Laboratory data

## VFeO4 (Cmcm, 24 atoms per cell, diffraction)
Lab-measured results
unit cell volume: 284.6 Å³, or 11.86 Å³ per atom

## Sr3Ru2O7 (body-centred tetragonal, n=2 Ruddlesden-Popper, I4/mmm, Z = 2, single crystal)
Lab-measured results
unit cell volume: 313.7 Å³, or 13.07 Å³ per atom

## Ba3Tb2O5Cl2 (I4/mmm, 24 atoms per cell, single crystal, 200 K, single-crystal X-ray diffraction)
Lab-measured results
unit cell volume: 486.4 Å³, or 20.27 Å³ per atom

## Fe2N (P-31m, 9 atoms per cell, diffraction)
Lab-measured results
unit cell volume: 87.72 Å³, or 9.75 Å³ per atom